Computed values

compound & space group & system & lab value & theory & remark & result \\
\hline
NiCu$_2$Sn$_2$ & P$\bar{6}$m2, hexagonal & - & - & PBEsol+DMFT & - & Sommerfeld constant 3.345 mJ/(mol K²) \\
a-Ga$_{20}$Ge$_{18}$Se$_{12}$S$_{50}$ & - & - & - & r²SCAN+rVV10 & a learned potential made the glass & S$_{vib}$ at T = 300 K 3.84 k_B per atom; zero-point energy (ZPE) 38.9 meV atom⁻¹ \\
CuAg$_4$Au$_4$ & I4/mmm, tetragonal & - & - & r²SCAN & - & energy above the hull (EAH) 30 meV atom⁻¹; cohesive energy E$_c$ 3.27 eV/atom; electronic density of states at the Fermi level N(E$_F$) 0.25 per eV per atom; Sommerfeld parameter γ from the bare DOS at E$_F$ 5.31 mJ/(mol K²); density 14.1 g cm⁻³; spin-orbit-corrected formation energy per atom -0.043 eV/atom \\
CoPtNi$_2$ & I4/mmm, tetragonal & - & - & PBEsol+DMFT & - & Sommerfeld constant 57.92 mJ/(mol K²) \\
Mg$_2$Ir$_3$PdSi$_4$ & P$\bar{4}$m2, tetragonal & - & - & r²SCAN & - & energy above the hull (EAH) 67 meV atom⁻¹; cohesive energy E$_c$ 5.42 eV/atom; electronic density of states at the Fermi level N(E$_F$) 0.34 per eV per atom; Sommerfeld parameter γ from the bare DOS at E$_F$ 8.1 mJ/(mol K²); density 8.90 g cm⁻³; spin-orbit-corrected formation energy per atom -0.652 eV/atom \\
La$_3$Zr$_7$Ir$_4$ & C2/m, monoclinic & - & - & r²SCAN & - & energy above the hull (EAH) 83 meV atom⁻¹; cohesive energy E$_c$ 6.29 eV/atom; electronic density of states at the Fermi level N(E$_F$) 0.90 per eV per atom; Sommerfeld parameter γ from the bare DOS at E$_F$ 29.7 mJ/(mol K²); density 9.24 g cm⁻³; spin-orbit-corrected formation energy per atom -0.574 eV/atom \\
Sc$_2$Fe$_3$Co & R$\bar{3}$m, rhombohedral & - & - & r²SCAN, harmonic, at constant volume & - & harmonic vibrational heat capacity at 298 K calculated with r2SCAN 136.8 J/(mol K) \\
CoTeI & Pmmn & +2.4% uniaxial strain along [100], other dimensions held & - & PBEsol+DMFT & - & Sommerfeld constant 3.771 mJ/(mol K²) \\
Hf$_2$Ti$_2$Mn$_3$Ir & Pmmm, orthorhombic & - & - & PBEsol+DMFT & - & Sommerfeld constant 23.096 mJ/(mol K²) \\
boron carbide (B$_{13}$C$_2$) & - & - & bulk modulus 239 GPa (trigonal boron carbide, ordered, single crystal, 293 K, single-crystal XRD in diamond anvil cell); B6.5C (alloy, R-3m): density 2.44 g/cm³ (X-ray) & r²SCAN & - & volume V at T = 300 K 7.51 Å^3/atom; ρ(300 K) 2.43 g cm⁻³; B$_{static}$ 229 GPa; bulk modulus of elasticity at 0 K 222 GPa; bulk modulus of elasticity at 300 K 221 GPa; heat capacity at constant pressure (T = 300 K) 177 J/(mol K) \\
amorphous 68.5Nb$_2$O$_5$·11.7Ta$_2$O$_5$·19.8WO$_3$ & - & - & - & r²SCAN+rVV10 & a learned potential made the glass; the cells have voids & S$_{vib}$ at T = 300 K 2.43 k_B per atom; zero-point energy (ZPE) 71.8 meV atom⁻¹ \\
Ba2NiPtN & P4/mmm, no. 123 & - & - & r²SCAN & - & energy above the hull (EAH) 70 meV atom⁻¹; cohesive energy E$_c$ 4.48 eV/atom; electronic density of states at the Fermi level N(E$_F$) 0.31 per eV per atom; Sommerfeld parameter γ from the bare DOS at E$_F$ 3.65 mJ/(mol K²); density 7.94 g cm⁻³; spin-orbit-corrected formation energy per atom -0.607 eV/atom \\
Sc$_2$TiRh$_3$ & Cmmm, orthorhombic & - & - & PBEsol+DMFT & - & Sommerfeld constant 12.180 mJ/(mol K²) \\
TiCoIrCu & P4$_2$22, tetragonal & constrained to the TiCoIrAl lattice & - & PBEsol+DMFT & - & Sommerfeld constant 14.424 mJ/(mol K²) \\
Sc$_2$V$_2$SnGe & I4mm, tetragonal & double counting: fixed, bands: pbesol, kelvin: 600 & - & PBEsol+DMFT at 600 K with a fixed double counting & - & DMFT magnetic-ion character of the band-edge states (lesser of the two edge values, 0 if there is no gap or a broad band defines it) 0.00 %; electronic heat capacity coefficient by DMFT 23.4 mJ/(mol K²) \\
Ta3Fe & P4/mmm & - & - & r²SCAN & - & energy above the hull (EAH) 44 meV atom⁻¹; cohesive energy E$_c$ 7.14 eV/atom; electronic density of states at the Fermi level N(E$_F$) 0.58 per eV per atom; Sommerfeld parameter γ from the bare DOS at E$_F$ 5.44 mJ/(mol K²); density 15.26 g cm⁻³; spin-orbit-corrected formation energy per atom -0.018 eV/atom \\
Pd5AlTe & P4/mmm & - & - & r²SCAN & - & energy above the hull (EAH) 13 meV atom⁻¹; cohesive energy E$_c$ 4.27 eV/atom; electronic density of states at the Fermi level N(E$_F$) 0.46 per eV per atom; Sommerfeld parameter γ from the bare DOS at E$_F$ 7.63 mJ/(mol K²); density 9.75 g cm⁻³; spin-orbit-corrected formation energy per atom -0.500 eV/atom \\
Sc7ZrV7O28(CO4) & Fmm2 & - & - & r²SCAN, harmonic & - & first phonon band gap edge ratio from r2SCAN (upper/lower, 1 when there is no gap) 1.14; r2SCAN ZPE 77.9 meV atom⁻¹; harmonic vibrational entropy at 298 K from r2SCAN 835 J/(mol K) \\
Li2BaCaP2 & P-3m1 & - & - & r²SCAN & - & 50 K vibrational entropy 18.0 J/(mol K); 100 K vibrational entropy 55.8 J/(mol K); 200 K vibrational entropy 124.8 J/(mol K); 298 K vibrational entropy 175.8 J/(mol K); 600 K vibrational entropy 274.2 J/(mol K); 1000 K vibrational entropy 349.2 J/(mol K) \\
HfNb$_3$O$_6$ & R$\bar{3}$, rhombohedral & - & - & r²SCAN, quasi-harmonic to first order, at constant pressure, with the electrons' part, if any & - & heat capacity at constant pressure at 300 K (r2SCAN) 193 J/(mol K) \\
CoSnNb2O8 & C2 & - & - & a learned potential, harmonic, on a structure that the potential relaxed and DFT didn't & - & first phononic band gap edge ratio from a machine-learned interatomic potential (upper/lower, 1 when there is no gap) 1; zero-point energy from a machine-learned potential 70.3 meV atom⁻¹; vibrational entropy at 298 K by a learned potential 217 J/(mol K) \\
Pd2B & Pnnm & - & - & r²SCAN & - & 50 K vibrational entropy 9.0 J/(mol K); 100 K vibrational entropy 29.1 J/(mol K); 200 K vibrational entropy 61.2 J/(mol K); 298 K vibrational entropy 84.9 J/(mol K); 600 K vibrational entropy 132.3 J/(mol K); 1000 K vibrational entropy 169.2 J/(mol K) \\
Rb$_3$FeO$_3$ & C2/m, monoclinic & - & - & r²SCAN+U & - & heat capacity at constant volume (50 K) 60.2 J/(mol K); heat capacity at constant volume (100 K) 102.2 J/(mol K); heat capacity at constant volume (200 K) 138.6 J/(mol K); heat capacity at constant volume (298 K) 154.0 J/(mol K); heat capacity at constant volume (600 K) 168.7 J/(mol K); heat capacity at constant volume (1000 K) 172.2 J/(mol K) \\
Pd4Cu3Zn & I4/mmm & - & Pd4Cu3Zn (bortnikovite, tetragonal, P4/mmm): density 11.16 g/cm³ (calculated from X-ray cell, natural mineral) & r²SCAN & - & energy above the hull (EAH) 0.0 meV atom⁻¹; cohesive energy E$_c$ 3.98 eV/atom; electronic density of states at the Fermi level N(E$_F$) 0.23 per eV per atom; Sommerfeld parameter γ from the bare DOS at E$_F$ 4.32 mJ/(mol K²); density 10.59 g cm⁻³ \\
LaNi2Pb & Pmma & - & - & PBEsol+DMFT & - & Sommerfeld constant 8.420 mJ/(mol K²) \\
Hf$_2$Mn$_2$Al & P4/mbm, tetragonal & - & - & r²SCAN & - & energy above the hull (EAH) 129 meV atom⁻¹; cohesive energy E$_c$ 4.74 eV/atom; electronic density of states at the Fermi level N(E$_F$) 0.63 per eV per atom; Sommerfeld parameter γ from the bare DOS at E$_F$ 7.35 mJ/(mol K²); density 9.42 g cm⁻³; spin-orbit-corrected formation energy per atom -0.185 eV/atom \\
WTeSe & P$\bar{6}$m2, hexagonal & - & - & r²SCAN+rVV10 & - & heat capacity at constant volume (50 K) 21.0 J/(mol K); heat capacity at constant volume (100 K) 47.4 J/(mol K); heat capacity at constant volume (200 K) 65.7 J/(mol K); heat capacity at constant volume (298 K) 70.5 J/(mol K); heat capacity at constant volume (600 K) 73.8 J/(mol K); heat capacity at constant volume (1000 K) 74.4 J/(mol K) \\
MgIrPdZn & F-43m & - & - & r²SCAN & - & energy above the hull (EAH) 50 meV atom⁻¹; cohesive energy E$_c$ 4.06 eV/atom; electronic density of states at the Fermi level N(E$_F$) 0.32 per eV per atom; Sommerfeld parameter γ from the bare DOS at E$_F$ 3.04 mJ/(mol K²); density 11.3 g cm⁻³; spin-orbit-corrected formation energy per atom -0.445 eV/atom \\
LaPtSbO6 & P312 & - & - & r²SCAN & - & heat capacity at constant volume (50 K) 29.7 J/(mol K); heat capacity at constant volume (100 K) 70.2 J/(mol K); heat capacity at constant volume (200 K) 131.4 J/(mol K); heat capacity at constant volume (298 K) 168.3 J/(mol K); heat capacity at constant volume (600 K) 207.0 J/(mol K); heat capacity at constant volume (1000 K) 217.8 J/(mol K) \\
BaAg3Zn & P63/mmc & - & - & r²SCAN & - & energy above the hull (EAH) 102 meV atom⁻¹; cohesive energy E$_c$ 2.55 eV/atom; electronic density of states at the Fermi level N(E$_F$) 0.40 per eV per atom; Sommerfeld parameter γ from the bare DOS at E$_F$ 4.75 mJ/(mol K²); density 7.39 g cm⁻³ \\
HfZrCoNi & Amm2, orthorhombic & - & - & PBEsol+DMFT & - & Sommerfeld constant 8.372 mJ/(mol K²) \\
Nb$_5$N$_6$ & P6$_3$/mcm, hexagonal & - & - & r²SCAN & - & heat capacity at constant volume (50 K) 21 J/(mol K); heat capacity at constant volume (100 K) 70 J/(mol K); heat capacity at constant volume (200 K) 152 J/(mol K); heat capacity at constant volume (298 K) 200 J/(mol K); heat capacity at constant volume (600 K) 252 J/(mol K); heat capacity at constant volume (1000 K) 266 J/(mol K) \\